BeZnGe2N4 in I-4, under 3 GPa pressure by GGA-PBEsol → lowest optical-branch frequency at the BZ center (negative for an imaginary mode) 199.7 cm^-1, orientationally averaged electronic relative permittivity εr,∞ 5.716, polarization-averaged long-wavelength refractive index 2.391, birefringence Δn (ne − no) 0.029
CaNiPtSi2 in I-4m2 by r²SCAN → elastic shear modulus 51.4 GPa, Young's modulus 135 GPa, lateral contraction ratio ν 0.32, density 7.14 g/cm³, bulk modulus 122 GPa, elastic anisotropy index Aᵁ 1.1
antimony telluroiodide (SbTeI) in Pnma by r²SCAN+D4 → formation energy per atom -0.3 eV atom⁻¹ [measured: SbTeI (C2/m): formation enthalpy = -55.9 kJ/mol (at 298 K, by electromotive force measurements)]
NdPd2Ge in Pnma by r²SCAN → zz component of the Pd electric-field-gradient tensor in its principal axis system -6.78 ×10²¹ V/m², EFG asymmetry parameter η at the Pd site 0.70, magnitude of CQ(Pd) 108 MHz, frequency of the uppermost Pd NQR line 30.1 MHz, zz component of the Ge electric-field-gradient tensor in its principal axis system 5.06 ×10²¹ V/m², EFG asymmetry parameter η at the Ge site 0.93
InB2Al4N7 in R3m by GGA-PBEsol → computed smallest direct gap 1.012 eV
Sr3NiInO6 in C2/c, (010) surface, ending in 2 Sr over 2 O, from the bulk band edges by r²SCAN+U → surface electron affinity (EA) 2.3 eV
C2H8N10 in P21/c by r²SCAN+rVV10 → carbon 2p occupation number per atom 1.9, carbon 2p band centre (filled states only, valence band top at zero) -6.41 eV, hydrogen 1s occupation number per atom 0.5, hydrogen 1s band centre (filled states only, valence band top at zero) -7.51 eV, nitrogen 2p occupation number per atom 3.7, nitrogen 2p band centre (filled states only, valence band top at zero) -4.56 eV
CuHg2GaS4 in I-4 by HSE06 + SOC → a-axis Seebeck coefficient αa (undoped, T = 600 K) -594 uV/K, a-axis Seebeck coefficient αa (undoped, T = 900 K) -379 uV/K, intrinsic Scc(600 K) -562 uV/K, intrinsic Scc(900 K) -357 uV/K
BiCuIO6 in C2/c by r²SCAN shifted to the HSE06 gap → static refractive index n(0) 2.13, electronic contribution to the dielectric constant 4.55, index of refraction n for 589 nm light 2.21, optical birefringence (λ → ∞) 0.082, birefringence at 589 nm 0.101, Abbe number Vd 16
HfZr3O8 in P-1, element: Hf by r²SCAN, initial state alone → average hafnium 4f7/2 XPS binding energy (initial-state estimate) 12.33 eV, maximum Hf 4f7/2 BE difference between sites (initial-state estimate) 0.00 eV
C9H14BrN in P21 by r²SCAN+rVV10 → volume 10 Å3/atom
Sr3Lu4O9 in R3 by r²SCAN → vibrational Helmholtz free energy at 50 K 51 meV per atom, vibrational Helmholtz free energy at 100 K 48 meV per atom, vibrational Helmholtz free energy at 200 K 35 meV per atom, vibrational Helmholtz free energy at 298 K 13 meV per atom, vibrational Helmholtz free energy at 600 K -94 meV per atom, vibrational Helmholtz free energy at 1000 K -292 meV per atom
P-3m1 SiTe2(10-10) on F-43m ZnTe(110) by r²SCAN+rVV10 → smallest cross-interface atomic separation 2.66 Å, interface dipole Δ -0.18 eV
Ta2GaC MAX phase, temp. 600 K by r²SCAN (remark: metallic, and in good metals electrons carry most of the heat; by r2SCAN, their part is 38 W/(m K) at 300 K; the lattice part leaves out scattering by electrons, so may be too high) → lattice thermal conductivity κL 9.0 W/m-K, isotopically pure lattice thermal conductivity 9.1 W/m-K, lattice thermal conductivity at a grain size of 100 nm 6.5 W/m-K, lattice thermal diffusivity αL 3.3 mm²/s, CV per unit volume 2.77 MJ/(m³ K), specific-heat-weighted anharmonic phonon linewidth in percent of frequency 1.3
ScMo5 in C2/m by r²SCAN → g(EF) 0.64 per eV per atom
Cu2AuZn5 in Fmmm by r²SCAN → real part ε1 of the complex permittivity for 633 nm light -17, imaginary part of the relative permittivity at 633 nm 18
CeYbAl2O6 in Imm2 by r²SCAN+U → ytterbium 4f occupation number per atom 13.3, occupied Yb 4f band center relative to the Fermi level -1.46 eV, aluminum 3p occupation number per atom 0.6, occupied Al 3p band center relative to the Fermi level -5.80 eV, oxygen 2p occupation number per atom 5.0, occupied O 2p band center relative to the Fermi level -4.12 eV
Zr2SnS5Se in P3m1, under 3 GPa pressure by HSE12s → computed smallest direct gap 1.891 eV
Rb2Ga2As2O in C2/m by r²SCAN+rVV10 → E_above_hull 2 meV per atom, cohesive energy Ec 3.39 eV atom⁻¹, density 4.73 g/cm³
Ni3Sn4/GaAs(110) Schottky junction by r²SCAN with HSE06 band edges (remark: this method failed its lab check) → Schottky barrier height for electrons 0.78 eV, Schottky barrier height for holes 0.44 eV
Cu3NbSeS3 in R3m, temp. 300 K by r²SCAN → frequency at which the normalised accumulated lattice thermal conductivity reaches 50% 39 cm^-1, frequency at which the normalised accumulated lattice thermal conductivity reaches 90% 64 cm^-1
AgScSe2 in P-3m1, temperature: 300, carriers: holes, doping: 19 by r²SCAN → AMSET peak σS² along the most favorable axis divided by σS² along the least favorable axis at equal p-type doping and 300 K 1.8, p-type zT_max at 300 K for an assumed κ_lat 0.08, valence-band deformation potential 2.2 eV, ε∞ (AMSET input) 10.2, static permittivity entered in the AMSET transport calculation 23.4
RbKZnSn in P21/m, +1.2% biaxial strain in the (001) plane by HSE → lowest optical-branch frequency at the BZ center (negative for an imaginary mode) 42.04 cm^-1
BaInAlTe4 in P4/nbm by r²SCAN+rVV10 → K/μ 1.77, compressional wave velocity 2.90 km s⁻¹, transverse sound velocity 1.65 km s⁻¹, average sound speed v_avg 1.83 km s⁻¹, Debye temp. 164 K, minimal lattice thermal conductivity (k_min) 0.31 W/m-K